1. AcZn2VN4 in I-42m: MACE-MPA-0+D3(BJ) (machine-learned potential) mean atomic volume 12.9 Å³/atom
2. orthorhombic HfNbSi₂ in Pmc2₁: r2SCAN mean atomic volume 16.1 Å³/atom
3. rhombohedral CoPtF₆ in R-3, biaxially strained by -0.8% in the (10-10) plane: PBEsol mean atomic volume 12.3 Å³/atom [measured: unstrained CoPtF6 (R-3): volume 12.46 Å³/atom (diffraction)]
4. monoclinic B₂ClBr₅ in Pm, at p = 4 GPa: PET-MAD-S 1.6+D3(BJ) (machine-learned potential) mean atomic volume 23.2 Å³/atom
5. hexagonal BaLiSn in P6₃/mmc: LDA mean atomic volume 30.1 Å³/atom
6. orthorhombic Mg₂InPN₄ in Pmn2₁: HSE06 mean atomic volume 11.8 Å³/atom
7. La3MgGa2 in P-3m1: r2SCAN mean atomic volume 28.1 Å³/atom
8. SrMoAsO6 in P312: HSE06 mean atomic volume 13.4 Å³/atom
9. Cu3CS4 in I-42m, -1% uniaxial strain along [001]: r2SCAN+D3(BJ)-ATM mean atomic volume 15.1 Å³/atom
10. Zr2AgAl in P4/mmm, +1.5% uniaxial strain along [110]: MS-B86bl mean atomic volume 19.5 Å³/atom
11. monoclinic CaGe₃Se₄ in Cc: B3LYP mean atomic volume 28.1 Å³/atom
12. tetragonal CrRh₂ in I4₁/amd: PET-OMat-S (machine-learned potential) mean atomic volume 13.5 Å³/atom